Laboratory data

compound	unit cell volume (measured) [Å³]
C4H9O2N3 (P21/c, Z = 4, 298 K, diffraction)	646
MgPd (Pm-3m, 2 atoms per cell, diffraction)	32
MnSe (Fm-3m, Z = 4, diffraction)	165
ErV2Ga4 (I4/mmm, 14 atoms per cell, diffraction)	227